Computed values

HSE06 run on MnPd5 (P-62m, no. 189) (remark: not the ground state) finished: volume = 15.1 Å³/atom
r2SCAN run on Zr5Co19P12 (P-62m, no. 189) finished: volume = 11.9 Å³/atom
vdW-DF-cx run on Cd2Ge2AsP3 (C2, no. 5), +2% uniaxial strain along [100] finished: volume = 23.6 Å³/atom
r2SCAN+SOC run on InGa2AlAs4 (I-42m, no. 121) finished: volume = 24.1 Å³/atom
r2SCAN+U run on perovskite MnVO3 finished: volume = 10.0 Å³/atom
r2SCAN+rVV10 run on RaGe3 (P63/mmc) finished: volume = 27.1 Å³/atom
r2SCAN run on TiPdPtGa (F-43m) finished: volume = 15.1 Å³/atom
r2SCAN+rVV10 run on Rb2CdBr3Cl (Immm, no. 71) finished: volume = 34.1 Å³/atom
r2SCAN run on Zn0.75Mg0.25SiP2 (I-42d, no. 122), configurationally random alloy finished: volume = 19.4 Å³/atom
r2SCAN run on Na2CePuS4 (P2/m, no. 10) finished: volume = 24.4 Å³/atom
HSE06 run on Sn2Cu (C2/c) finished: volume = 22.2 Å³/atom
rev-vdW-DF2 run on InB4P3N2 (R3m, no. 160) finished: volume = 11.3 Å³/atom
r2SCAN+rVV10 run on Mg3Sn4GeO8 (Pm, no. 6) finished: volume = 15.8 Å³/atom
r2SCAN run on InCu2Ga (P4/mmm) finished: volume = 15.3 Å³/atom
r2SCAN+rVV10 run on C21H18Si (P-1) finished: volume = 9.8 Å³/atom
r2SCAN run on YMn4Al8 (I4/mmm, no. 139) finished: volume = 15.5 Å³/atom
r2SCAN run on LuCr2Zn4 (I4/mmm) finished: volume = 15.8 Å³/atom
r2SCAN+D3(BJ) run on ZnSe (R-3m, no. 166) finished: volume = 24.8 Å³/atom; vs expt.: ZnSe (F-43m): volume 22.55 Å³/atom (diffraction)
r2SCAN+U run on Cs3K2VF9 (C2/m, no. 12) finished: volume = 20.3 Å³/atom
PET-MAD-S 1.6 (machine-learned potential) run on Rb2NbSeCl5 (I4mm, no. 107), at 6 GPa finished: volume = 23.7 Å³/atom
r2SCAN+rVV10 run on NaCl-type SnSe finished: volume = 26.8 Å³/atom; vs expt.: volume 27.27 Å³/atom (diffraction)
r2SCAN run on L12 Pd3Au finished: volume = 15.6 Å³/atom
r2SCAN run on Ca4AuBi (P21/m) finished: volume = 30.9 Å³/atom
MACE-MPA-0 (machine-learned potential) run on Ga3Al2N4P (R3m, no. 160) finished: volume = 12.7 Å³/atom